Simulation summary

## MnCoPt2Al2 (space group P4/mmm)
r2SCAN results
remark: the magnetic order is undecided
largest local moment: 4.15 Bohr magnetons
saturation magnetic polarisation J_s: 0.00 T
magnitude of the spin polarization at the Fermi level: 0.0 %
magnetic energy difference ΔE = E_other − E_FM (lowest-energy other order): -3.7 meV per magnetic atom

## La₄Ni₃O₉ (space group Immm)
r2SCAN+U results
largest local moment: 1.58 Bohr magnetons

## Li₂Mn₂GaTe₅ (space group C2/m)
r2SCAN results
largest local moment: 4.31 Bohr magnetons
saturation magnetic polarisation J_s: 0.00 T
magnitude of the spin polarization at the Fermi level: 0.0 %
magnetic energy difference ΔE = E_other − E_FM (lowest-energy other order): -45 meV per magnetic atom

## CoMn₂F₆ (space group P2/m)
r2SCAN+U results
largest local moment: 4.29 Bohr magnetons
saturation magnetic polarisation J_s: 0.72 T
magnetic energy difference ΔE = E_other − E_FM (lowest-energy other order): -14.5 meV per magnetic atom

## NaGd₃As₂S₂ (space group R3̄m)
r2SCAN+rVV10 results
remark: the magnetic order is undecided
largest local moment: 7.03 Bohr magnetons
saturation magnetic polarisation J_s: 0.42 T
magnetic energy difference ΔE = E_other − E_FM (lowest-energy other order): -7 meV per magnetic atom

## Fe₂Ga₃ (space group P4/m)
r2SCAN results
largest local moment: 2.05 Bohr magnetons
saturation magnetic polarisation J_s: 0.67 T
magnitude of the spin polarization at the Fermi level: 15 %
magnetic energy difference ΔE = E_other − E_FM (lowest-energy other order): 7.3 meV per magnetic atom

## KCo4Se4 (space group Cmmm)
r2SCAN results
largest local moment: 2.13 Bohr magnetons
saturation magnetic polarisation J_s: 0.00 T
magnitude of the spin polarization at the Fermi level: 0.0 %
magnetic energy difference ΔE = E_other − E_FM (lowest-energy other order): -18.5 meV per magnetic atom

## Cu2MnSn (space group Fm-3m)
PBE results
largest local moment: 3.69 Bohr magnetons
saturation magnetic polarisation J_s: 0.75 T
magnitude of the spin polarization at the Fermi level: 31 %
magnetic energy difference ΔE = E_other − E_FM (lowest-energy other order): 100 meV per magnetic atom
measured: ordered moment = 4.1 μB (Heusler, for Mn), saturation moment per atom = 1.02 μB

## Ba₄HgBi₂ (space group I4/mcm)
r2SCAN+rVV10 results
largest local moment: 0.13 Bohr magnetons
saturation magnetic polarisation J_s: 0.05 T
magnitude of the spin polarization at the Fermi level: 23 %
magnetic energy difference ΔE = E_other − E_FM (lowest-energy other order): 36 meV per magnetic atom

## V₄Co₂Ni₃Si₃ (space group Amm2)
r2SCAN results
largest local moment: 1.38 Bohr magnetons
saturation magnetic polarisation J_s: 0.05 T
magnitude of the spin polarization at the Fermi level: 29 %
magnetic energy difference ΔE = E_other − E_FM (lowest-energy other order): -22 meV per magnetic atom

## Sr2CoO3F (space group Cmmm)
r2SCAN results
largest local moment: 2.80 Bohr magnetons
saturation magnetic polarisation J_s: 0.00 T
magnetic energy difference ΔE = E_other − E_FM (lowest-energy other order): -2 meV per magnetic atom
measured: Sr2CoO3F (alloy, I4/mmm): ordered moment = 3.18 μB (for Co, 3 K, neutron powder diffraction)

## Tl₂CoFeO₆ (space group R3)
r2SCAN+U results
largest local moment: 3.96 Bohr magnetons
saturation magnetic polarisation J_s: 0.53 T
magnetic energy difference ΔE = E_other − E_FM (lowest-energy other order): 20 meV per magnetic atom

## MnVReO₇ (space group R3)
r2SCAN+U results
largest local moment: 4.05 Bohr magnetons
saturation magnetic polarisation J_s: 0.00 T
magnetic energy difference ΔE = E_other − E_FM (lowest-energy other order): -3 meV per magnetic atom

## mercury chromium selenide (HgCr₂Se₄) (space group Fd3̄m)
r2SCAN results
largest local moment: 2.95 Bohr magnetons
saturation magnetic polarisation J_s: 0.44 T
magnetic energy difference ΔE = E_other − E_FM (lowest-energy other order): 17 meV per magnetic atom
measured: ordered moment = 3 μB (for Cr, 2 K, saturation magnetization per Cr ion), saturation moment per atom = 0.806 μB (spinel)

## TiMnSb₂ (space group P3̄m1)
r2SCAN results
largest local moment: 3.93 Bohr magnetons
saturation magnetic polarisation J_s: 0.60 T
magnitude of the spin polarization at the Fermi level: 4 %
magnetic energy difference ΔE = E_other − E_FM (lowest-energy other order): 31 meV per magnetic atom

## V₃IrBe₄ (space group Im3̄m)
r2SCAN results
largest local moment: 1.43 Bohr magnetons
saturation magnetic polarisation J_s: 0.10 T
magnitude of the spin polarization at the Fermi level: 8 %
magnetic energy difference ΔE = E_other − E_FM (lowest-energy other order): -39.7 meV per magnetic atom

## LuFe12 (space group I4/mmm)
r2SCAN results
largest local moment: 2.88 Bohr magnetons
saturation magnetic polarisation J_s: 2.10 T
magnitude of the spin polarization at the Fermi level: 50 %
magnetic energy difference ΔE = E_other − E_FM (lowest-energy other order): 195 meV per magnetic atom

## Ti₃Ru₄Rh₂Sb₃ (space group P3̄m1)
r2SCAN results
largest local moment: 0.72 Bohr magnetons
saturation magnetic polarisation J_s: 0.31 T
magnitude of the spin polarization at the Fermi level: 93 %
magnetic energy difference ΔE = E_other − E_FM (lowest-energy other order): 17 meV per magnetic atom

## Na2Mo6O17 (space group Immm)
r2SCAN results
remark: the magnetic order is undecided
largest local moment: 0.14 Bohr magnetons
saturation magnetic polarisation J_s: 0.02 T
magnitude of the spin polarization at the Fermi level: 15 %

## Cu₂HgPdO₄ (space group C2)
r2SCAN results
largest local moment: 0.55 Bohr magnetons
saturation magnetic polarisation J_s: 0.00 T
magnetic energy difference ΔE = E_other − E_FM (lowest-energy other order): -80.8 meV per magnetic atom

## GaCrO₃ (space group R3c)
r2SCAN+U+rVV10 results
largest local moment: 2.46 Bohr magnetons
saturation magnetic polarisation J_s: 0.72 T
magnetic energy difference ΔE = E_other − E_FM (lowest-energy other order): 6 meV per magnetic atom

## Ca₂CoFeO₆ (space group P2₁/c)
r2SCAN+U results
largest local moment: 3.10 Bohr magnetons
saturation magnetic polarisation J_s: 0.77 T
magnitude of the spin polarization at the Fermi level: 100 %
magnetic energy difference ΔE = E_other − E_FM (lowest-energy other order): 17 meV per magnetic atom

## K₂MgCrF₆ (space group P4/mbm)
r2SCAN+U results
remark: the magnetic order is undecided
largest local moment: 3.10 Bohr magnetons
saturation magnetic polarisation J_s: 0.34 T
magnetic energy difference ΔE = E_other − E_FM (lowest-energy other order): 0.0 meV per magnetic atom

## Cu3Mg4ThO12 (space group Im-3)
r2SCAN results
remark: the magnetic order is undecided
largest local moment: 0.25 Bohr magnetons
saturation magnetic polarisation J_s: 0.17 T
magnitude of the spin polarization at the Fermi level: 100 %
magnetic energy difference ΔE = E_other − E_FM (lowest-energy other order): 4 meV per magnetic atom